{"compound": "blue gold (AuIn₂)", "method": "GGA-PBE", "mean atomic volume [Å^3/atom]": 25.0, "experimental value": "volume = 22.91 Å³/atom (diffraction)"}